Calculated properties

Calculations on tetragonal BaRu2Sb2 (space group I4/mmm) with r2SCAN+rVV10 yield a magnetic moment of 0.0 μB per atom.
With DFT-r2SCAN, we obtain for monoclinic Ca(N3)Cl (space group P21/m) a static dielectric constant of 10.
With PET-OMAD-S+D3(BJ) (machine-learned potential), we obtain for a free-standing 2D crystal of rhombohedral ZnGa2S4 (space group R-3m) (2L) a cleavage energy of 0.4 J/m^2.
Calculations on AlB2N2P (space group P3m1) with MACE-MPA-0 (machine-learned potential) yield an E_form of -0.6 eV atom⁻¹.
Calculations on rhombohedral LaYS2 (space group R-3m) with DFT-r2SCAN yield a cell volume per atom of 23 Å^3/atom.
Calculations on trigonal Bi2CI2 (space group P-3m1) with r2SCAN+rVV10 yield a cell volume per atom of 29 Å^3/atom.
Calculations on hexagonal close-packed Y with DFT-PBEsol yield a cell volume per atom of 31 Å^3/atom. As measured, Y (P63/mmc) has a volume of 33.01 Å³/atom (diffraction).
Calculations on Zr2Ni3Ge (space group P63/mmc) with DFT-r2SCAN yield a crystal density of 8.31 g/cm³, a formation energy ΔEcp relative to the most competing phases of 100 meV per atom, a cohesive energy Ec of 5.42 eV atom⁻¹ and a total DOS at the Fermi energy of 0.76 per eV per atom.